Simulation summary

According to an independent-particle absorption spectrum (r2SCAN, shifted to HSE06's gap), double perovskite Ba2InSbO6 has an E(α = 1 μm⁻¹) of 3.17 eV, an ε∞ (IPA) of 3.95, a variation of the optical absorption onset with polarisation of 0.00 eV and a calculated absorption onset relative to the band gap of 0.55 eV. At the MACE-MPA-0 (machine-learned potential) level, C54 TiSi2 in Fddd shows an atomic volume of 14 Å3/atom. When it is measured, the volume is 14.14 Å³/atom (diffraction). At the r2SCAN+rVV10 level, the lithium lanthanum iodide LiLaI4 in I4_1/a, #88 shows a density of 4.91 g cm⁻³, an energy above the convex hull of competing phases of 39 meV/atom and a cohesive energy of the solid of 3.54 eV atom⁻¹. At the r2SCAN meta-GGA level, Au substituting for Tl (site 2 of 3) in Th3Tl5 in Cmcm (1 in 20) shows an a-axis length of 10.33 Å, a lattice parameter b of 8.356 Å, a c of 10.48 Å, an average of the 10 shortest interatomic distances from the doping site of 3.252 Å and a relative change in volume per atom of -0.815 %. At the r2SCAN meta-GGA level, the iridium tin boride Ir6Sn5B2 in P-62m, #189 shows an atomic volume of 17 Å3/atom. Measurements on it find a volume of 16.18 Å³/atom (diffraction). According to r2SCAN meta-GGA, the cerium cobalt silicide CeCoSi3 in I4mm, #107 has a density of 5.87 g cm⁻³, an energy above the convex hull of competing phases of -29 meV/atom, a cohesive energy of the solid of 5.19 eV atom⁻¹ and a total density of states (TDOS) at EF of 0.58 per eV per atom. According to HSE06 hybrid DFT, Na9Sm6NbO16 in P2 (remark: 4f levels left out) has a calculated direct band gap of 4.59 eV. According to r2SCAN meta-GGA, YRhSn2 intermetallic in Cmcm, #63 has a density of 8.20 g cm⁻³, an energy above the convex hull of competing phases of 5 meV/atom, a cohesive energy of the solid of 4.79 eV atom⁻¹ and a total density of states (TDOS) at EF of 0.38 per eV per atom.